Calculated properties

| Compound | Symmetry | System | Functional | Result | observed |
|---|---|---|---|---|---|
| antiperovskite Sc3InB | Pm-3m | - | PET-OMat-S (machine-learned potential) | frequency of the lowest Γ-point optical mode (negative values denote imaginary frequencies) 117.5 cm⁻¹ | - |
| Ag1 Al5 Ta2 | P4/mmm | - | PBEsol | frequency of the lowest Γ-point optical mode (negative values denote imaginary frequencies) 27.49 cm⁻¹ | - |
| Ba3 O9 Pb2 Zr1 | P3̄m1 | - | r2SCAN | frequency of the lowest Γ-point optical mode (negative values denote imaginary frequencies) -32.06 cm⁻¹ | - |
| Co3 Fe1 | Pm3̄m | at the lattice parameters of Pt₃Fe | PBEsol | frequency of the lowest Γ-point optical mode (negative values denote imaginary frequencies) 76.90 cm⁻¹ | - |
| ZrVGe2 | P4/mmm | - | PBEsol | frequency of the lowest Γ-point optical mode (negative values denote imaginary frequencies) 76.73 cm⁻¹ | - |
| ReSSe | - | sheet, on the lattice of WSSe | PET-OMat-S (machine-learned potential) | frequency of the lowest Γ-point optical mode (negative values denote imaginary frequencies) 160.8 cm⁻¹ | - |
| ordered Sc₀.₂₅Ga₀.₂₅Al₀.₅N | P4̄2m | biaxially strained by +1.2% in the (001) plane | MACE-MPA-0 (machine-learned potential) | frequency of the lowest Γ-point optical mode (negative values denote imaginary frequencies) 191.3 cm⁻¹ | - |
| Hf1 N3 V1 Zr1 | P3m1 | - | PET-MAD-S 1.6 (machine-learned potential) | frequency of the lowest Γ-point optical mode (negative values denote imaginary frequencies) 116.0 cm⁻¹ | - |
| KLiSe | P4/nmm | on the lattice of KLiTe | LDA | frequency of the lowest Γ-point optical mode (negative values denote imaginary frequencies) 67.06 cm⁻¹ | - |
| Ca1 O3 Zn2 | I4/mmm | - | SevenNet-0 (machine-learned potential) | frequency of the lowest Γ-point optical mode (negative values denote imaginary frequencies) -103.1 cm⁻¹ | - |
| Hf2ZrTiN4 | I4/mmm | - | PBEsol | frequency of the lowest Γ-point optical mode (negative values denote imaginary frequencies) 127.7 cm⁻¹; basal-plane ρe-ph at room temperature 18.15 μΩ·cm; phonon-limited resistivity along the c axis at room temperature 17.25 μΩ·cm; e-ph coupling constant 0.850; electron mean free path (EMFP) at room temperature 3.932 nm | - |
| YCdPb | F-43m | - | LDA | frequency of the lowest Γ-point optical mode (negative values denote imaginary frequencies) 105.2 cm⁻¹ | - |
| BiScInN3 | I4mm | - | PET-MAD-S 1.6 (machine-learned potential) | frequency of the lowest Γ-point optical mode (negative values denote imaginary frequencies) 86.41 cm⁻¹ | - |
| C1 Nb1 Si1 W1 | P3m1 | - | PET-MAD-S 1.6 (machine-learned potential) | frequency of the lowest Γ-point optical mode (negative values denote imaginary frequencies) 166.0 cm⁻¹ | - |
| NiCuAl3 | P3m1 | - | PET-OMat-S (machine-learned potential) | frequency of the lowest Γ-point optical mode (negative values denote imaginary frequencies) 159.7 cm⁻¹ | - |
| cubic SrF₂ | Fm3̄m | - | PBE | frequency of the lowest Γ-point optical mode (negative values denote imaginary frequencies) 223.8 cm⁻¹ | - |
| AlTiCN | R3m | - | MACE-MPA-0 (machine-learned potential) | frequency of the lowest Γ-point optical mode (negative values denote imaginary frequencies) 136.6 cm⁻¹ | - |
| Hf1 N2 Nb1 | P6̄m2 | - | SevenNet-0 (machine-learned potential) | frequency of the lowest Γ-point optical mode (negative values denote imaginary frequencies) 127.0 cm⁻¹ | - |
| ZrHfO4 | I-4m2 | -1.5% biaxial strain in the (001) plane | PBEsol | frequency of the lowest Γ-point optical mode (negative values denote imaginary frequencies) 108.2 cm⁻¹; orientationally averaged electronic relative permittivity εr,∞ 4.295; isotropically averaged refractive index n(λ → ∞) 2.072; double refraction (ne − no) -0.039 | - |
| purple plague (AuAl2) | Fm-3m | - | PBEsol | frequency of the lowest Γ-point optical mode (negative values denote imaginary frequencies) 228.6 cm⁻¹; e-ph coupling constant 0.331; electron mean free path (EMFP) at room temperature 18.60 nm | - |
| fluorite-type LaH2 | Fm-3m | +2% biaxial strain in the (001) plane | LDA | frequency of the lowest Γ-point optical mode (negative values denote imaginary frequencies) 837.6 cm⁻¹ | - |
| Hf1 N1 W1 | P3m1 | - | MACE-MPA-0 (machine-learned potential) | frequency of the lowest Γ-point optical mode (negative values denote imaginary frequencies) 77.95 cm⁻¹ | - |
| As1 C1 Hf1 Zr1 | P4/mmm | - | PBE | frequency of the lowest Γ-point optical mode (negative values denote imaginary frequencies) -71.74 cm⁻¹ | - |
| Cu1 Ta2 W1 | P4/mmm | - | PBEsol | frequency of the lowest Γ-point optical mode (negative values denote imaginary frequencies) 101.8 cm⁻¹; basal-plane ρe-ph at room temperature 29.81 μΩ·cm; phonon-limited resistivity along the c axis at room temperature 24.82 μΩ·cm; e-ph coupling constant 0.638; electron mean free path (EMFP) at room temperature 4.059 nm | - |
| ordered Hf₀.₅Zr₀.₅B | P4/mmm | - | PBE | frequency of the lowest Γ-point optical mode (negative values denote imaginary frequencies) 140.7 cm⁻¹ | - |
| wurtzite MgTe | P63mc | - | PBEsol | frequency of the lowest Γ-point optical mode (negative values denote imaginary frequencies) 36.35 cm⁻¹; κl,avg (300 K) 8.501 W/m-K; κph(300 K) perpendicular to the c axis 7.991 W/m-K; κL along the c axis at room temperature 9.523 W/m-K; average lattice thermal conductivity of the isotopically pure crystal at room temperature 8.739 W/m-K | - |
| hcp Cd | P6₃/mmc | shear strain of +3% between the [0001] and [112̄0] directions | PBEsol | frequency of the lowest Γ-point optical mode (negative values denote imaginary frequencies) 38.24 cm⁻¹; e-ph coupling constant 0.485; electron mean free path (EMFP) at room temperature 14.73 nm | unstrained Cd (P63/mmc): electron–phonon coupling constant 0.38 (by McMillan's formula, inverted McMillan formula from Tc and the Debye temperature) |
| Ag1 Al1 Ti1 | I4mm | - | PBEsol | frequency of the lowest Γ-point optical mode (negative values denote imaginary frequencies) 133.7 cm⁻¹; basal-plane ρe-ph at room temperature 13.76 μΩ·cm; phonon-limited resistivity along the c axis at room temperature 17.24 μΩ·cm; e-ph coupling constant 0.172; electron mean free path (EMFP) at room temperature 11.36 nm | - |
| Ni3FeSi4 | R3 | - | MACE-MPA-0 (machine-learned potential) | frequency of the lowest Γ-point optical mode (negative values denote imaginary frequencies) 142.9 cm⁻¹ | - |
| Al1 As2 Ga2 N1 | I4̄m2 | biaxially strained by +1% in the (001) plane | PBEsol | frequency of the lowest Γ-point optical mode (negative values denote imaginary frequencies) 72.59 cm⁻¹ | - |
| ordered Hf₀.₅Zr₀.₂₅Ti₀.₂₅Se₂ | P4̄2m | - | LDA | frequency of the lowest Γ-point optical mode (negative values denote imaginary frequencies) -45.88 cm⁻¹ | - |
| fluorite-type AuGa₂ | - | +2.4% [001] uniaxial strain | PBEsol | frequency of the lowest Γ-point optical mode (negative values denote imaginary frequencies) 134.7 cm⁻¹; basal-plane ρe-ph at room temperature 9.874 μΩ·cm; phonon-limited resistivity along the c axis at room temperature 9.079 μΩ·cm; e-ph coupling constant 0.518; electron mean free path (EMFP) at room temperature 11.43 nm | unstrained AuGa2 (Fm-3m): resistivity 12.9 μΩ cm (293 K, quoted from Jan and Pearson); unstrained AuGa2 (fluorite, Fm-3m): electron–phonon coupling constant 0.442 (single crystal, by McMillan's formula, from measured Tc, assuming mu* = 0.1) |